Simulation summary

| compound | space group | case | functional | incompressibility [GPa] | experimental value |
|---|---|---|---|---|---|
| tetragonal W3Ta | #131 | - | r²SCAN | 285 | - |
| Tl | Im-3m | - | PBEsol | 36 | Tl (P63/mmc): bulk modulus = 36.6 GPa (piston-cylinder compression) |
| monoclinic CsLuSnS4 | #11 | - | r2SCAN+rVV10 | 34 | - |
| NaMgPt2Zn4 | P4/mmm | - | r²SCAN | 113 | - |
| Rh | - | at 20 GPa | PBEsol | 396 | Rh (Fm-3m) at ambient pressure: bulk modulus = 274.68 GPa |
| Mo | - | - | PBEsol | 281 | bulk modulus = 273 GPa (bcc, powder, 300 K, synchrotron XRD in diamond anvil cell) |
| hexagonal LiI | - | - | PET-OMAD-S (machine-learned potential) | 14 | LiI (rocksalt, Fm-3m): bulk modulus = 19.2 GPa (298 K, room-temperature data) |